DFT results

formula; space group; case; experiment; functional; remark; result
CaGa2S4; Fddd, No. 70; Gd_{Ca} center, Wyckoff position 8a (0.12, 0.12, 0.12); -; r2SCAN with HSE06 band edges; 4f levels left out; "transition level above valence band (+1/0) 3.32 eV; transition level above valence band (0/-1) 3.50 eV; transition level above valence band (-1/-3) 3.81 eV; transition level below conduction band (-1/-3) 0.14 eV"
SO2; P212121, No. 19; at 8 GPa; -; HSE06+D3(BJ); -; lowest optical phonon at the zone centre (negative if imaginary) 96.65 cm⁻¹
Sr4LaTe5; I4/mmm; -; -; r2SCAN+rVV10; -; "electrons per atom (filled shells, La 5d) 2.2; electrons per atom (filled shells, La 4f) 0.2; band centre from the Fermi level (filled shells, La 4f) -2.46 eV; electrons per atom (filled shells, Te 5s) 1.8; band centre from the Fermi level (filled shells, Te 5s) -11.93 eV; electrons per atom (filled shells, Te 5p) 5.2"
PbGe4SeTe4; I4/mmm, No. 139; -; -; HSE; -; volume 27.2 Å³/atom
BaMg10Au2; Fmmm, No. 69; -; -; r²SCAN; -; bulk modulus 42 GPa
Pd3CuAu2; Cmmm, No. 65; -; -; r²SCAN; -; states at the Fermi level 0.49 per eV per atom
AcSCl; F-43m, No. 216; -0.5% biaxial strain parallel to (111); -; r²SCAN; -; static dielectric constant 11.8
NbNi5; F-43m; at 6 GPa; -; HSE; -; lowest optical phonon at the zone centre (negative if imaginary) 115.1 cm⁻¹
Y3Cu4Zn4; Immm, No. 71; -; -; r²SCAN; -; "nearest neighbours (Cu–Zn) 2.43 Å; nearest neighbours (Y–Cu) 3.00 Å"
K2TaNbO6; Cm; -; -; DFT-LDA; doubtful; volume 12.3 Å³/atom
K2SrHfTe4; P2/m, No. 10; -; -; HSE; -; calculated band gap 1.01 eV
Ru4BeSi2; Pnma, No. 62; -; -; r²SCAN; -; rise of the highest Raman-active line for 1% of linear compression 29.4 cm⁻¹
AuInS; P21/c, No. 14; -; -; r²SCAN; -; electron effective mass 0.38 m_e
Nb2WS6; C2/m, No. 12; -; -; r2SCAN+rVV10; -; "colour CIELAB (L*) 72; colour CIELAB (a*) -7; colour CIELAB (b*) 10; colour CIELAB (C*) 12"
Lu2HgO4; C2/m, No. 12; -; -; G0W0@r2SCAN; -; calculated band gap by G0W0 3.94 eV
GeTeSe; Pmm2; -; -; HSE; -; calculated band gap 0.00 eV
CaAl11; I41/amd; -; -; r²SCAN; -; "interband ε2 (3 eV) 9.0; interband ε2 (5 eV) 2.5"
Ta2O5; C2/m, No. 12; -; Ta2O5 (phase not stated): band gap = 4.0 eV (approximate); HSE; -; calculated band gap 4.74 eV
SrGa4Se7; Pmn21, No. 31; -; -; r2SCAN+rVV10; -; "field gradient Vzz (Sr) -2.88 ×10²¹ V/m²; field gradient's asymmetry (Sr) 0.04; quadrupole coupling size (Sr) 21.2 MHz; highest NQR line (Sr) 3.54 MHz"
RbVOI4; C2/m, No. 12; -; -; SCAN+rVV10; -; calculated band gap 0.00 eV
Tl2Mn2O7; Fd-3m; -; -; r²SCAN; -; "density 8.63 g/cm³; energy above competing phases -21 meV/atom; cohesive energy 4.25 eV/atom"
MgAl2Te4; I-42m, No. 121; -; -; r2SCAN and r2SCAN+rVV10; signs depend on the cell's orientation; "Pockels coefficient (r63) 1.88 pm/V; Pockels coefficient (r41) 1.66 pm/V"
Ni2MnCl6; C2/m, No. 12; -; -; r2SCAN+U+rVV10; -; "hole mass (along b) 0.89 m_e; hole mass (at 25° from [101]) 41 m_e"
1T-NbSe2; -; +1.5% strain applied along the [1-100] axis; unstrained NbSe2 (P-6m2): volume = 21.56 Å³/atom (diffraction); r2SCAN+D3(BJ); -; volume 22.0 Å³/atom
MgZn3S4; P-43m, No. 215; N_{S} center, defect formation energy minimized over growth conditions; -; r2SCAN with HSE06 band edges; -; formation energy with Fermi level in mid gap 1.64 eV
LiBS2; I-42d; bands: hse06, direction: fastest, kelvin: 300, field: 100, length: 50, alpha: 0.34; -; ensemble Monte Carlo (on r2SCAN's valleys corrected by HSE06, with an input set by hand); with an input chosen by hand; "maximum drift velocity of electrons 2.00 10⁷ cm/s; field at which electrons reach 90% of their maximum velocity 140 kV/cm; field at the electrons' peak velocity 190 kV/cm; fall of the electrons' velocity between the field of its maximum and twice that field 23 %; drift velocity of electrons at 100 kV/cm 1.51 10⁷ cm/s; mean energy of electrons at 100 kV/cm 0.088 eV"
La4Si2O7Se3; I41/amd; F on Se's site, site 4a at 0 0.75 0.12, in the growth that favours it most; -; r2SCAN with HSE06 band edges; -; "formation energy with Fermi level at valence band top (charge +1) -1.29 eV; formation energy with Fermi level at valence band top (charge 0) 1.94 eV"
La4PtAsTe2; P2/m, No. 10; -; -; r2SCAN+rVV10; -; "shear modulus 27.2 GPa; Young's modulus 71.3 GPa; Poisson ratio 0.31; density 7.17 g/cm³; hydrostatic bulk modulus 62.0 GPa; universal anisotropy index 0.60"
TiCoIrSn; I-4m2; -; -; SevenNet-0 (machine-learned potential); doubtful: it relaxed to a cell whose proportions differ from the given one's by over 8%; bulk modulus 177 GPa
HfRu3B; Pm-3m, No. 221; -; -; r²SCAN; -; "shear modulus 157 GPa; Young's modulus 392 GPa; Poisson ratio 0.25; density 11.9 g/cm³; hydrostatic bulk modulus 260 GPa; universal anisotropy index 0.13"
Rb4Au6S5; P-62c, No. 190; -; -; r2SCAN+rVV10; -; "nearest neighbours (Au–S) 2.31 Å; nearest neighbours (Rb–S) 3.25 Å"
Bi2Sb2S3; R-3m; at 300 K; -; r2SCAN+rVV10; -; "median speed (heat carriers along the worst direction) 0.91 km/s; median lifetime (heat carriers along the worst direction) 43 ps"